Computed values

monoclinic LiCo₂O₃ (C2/m, No. 12) / r2SCAN+U / calculated band gap: 2.04 eV
monoclinic Rb₂MgHgBr₆ (C2/m, No. 12) / r2SCAN+rVV10 / density: 4.83 g/cm³ / energy above competing phases: 28 meV/atom / cohesive energy: 2.77 eV/atom
tetragonal Al₂AsP (P-4m2, No. 115) / PET-OMAD-S (machine-learned potential) / volume: 21.6 Å³ per atom
hexagonal NaBeAs (P-6m2, No. 187) / r²SCAN / volume: 19.0 Å³ per atom; vs lab value: NaBeAs (P63/mmc): volume 18.85 Å³/atom (diffraction)
cubic PtHg₄ (Im-3m, No. 229) / r²SCAN / density: 13.36 g/cm³ / energy above competing phases: -86 meV/atom / cohesive energy: 1.66 eV/atom / states at Fermi level: 0.21 per eV per atom
Ni3Co3S8 (R-3m) / PBEsol+DMFT at 600 K with a fixed double counting / magnetic ions' share of the states at the poorer edge of the gap by DMFT, taken as 0 if there is no gap or a wide band sets it: 0.0 %
hexagonal YPt₂Sn (P6₃/mmc, No. 194) / r²SCAN / density: 12.31 g/cm³ / energy above competing phases: -36 meV/atom / cohesive energy: 5.77 eV/atom / states at Fermi level: 0.44 per eV per atom
monoclinic MnCrSeS (Cm, No. 8) / r2SCAN+rVV10 / density: 4.96 g/cm³ / energy above competing phases: 55 meV/atom / cohesive energy: 4.12 eV/atom
monoclinic Rb₂(NO₂)(OH)·H₂O (Pm, No. 6) / the Bethe-Salpeter equation (on r2SCAN's bands) / binding energy of the lowest singlet exciton by the Bethe-Salpeter equation: 4.295 eV / splitting between the lowest singlet and triplet excitons: 1050.9 meV
tetragonal Sr₂CuFeO₆ (P4/mmm, No. 123) / r²SCAN / density: 5.82 g/cm³ / energy above competing phases: 50 meV/atom / states at Fermi level: 0.30 per eV per atom
monoclinic SnGeSeTe (P2₁/m, No. 11), sheet, 4 layers / rev-vdW-DF2 (remark: doubtful) / cleavage energy: 0.46 J/m²
rhombohedral Li₃BiSeBr₄ (R3m, No. 160) / HSE / calculated least direct gap: 1.92 eV